DFT results

| Crystal | Symmetry | Case | measured | Method | Theoretical smallest direct gap [eV] |
|---|---|---|---|---|---|
| B4CO4 | I-4 | - | - | GW (G0W0 from HSE06) | 8.595 |
| SnZnP14 | Pnma | +1.5% uniaxial strain along [010] | unstrained SnZnP14 (Pnma): band gap 1.6 eV | TASK | 1.773 |
| Ca6S5Se | C2/m | at 6 GPa | - | HSE | 3.829 |
| BiSI | P3m1 | - | BiSI (Pnma): smallest direct gap 1.63 eV (room-temperature photoluminescence peak) | LAK | 2.528 |